Computed values

In the lab, unstrained CaO (Fm-3m) shows a volume of 13.97 Å³/atom (293 K, diffraction). At the rigid-ion Morse (force field) level, rock-salt CaO (Fm-3m) (+3.6% biaxial strain in the (001) plane) shows a mean atomic volume of 14.4 Å³/atom.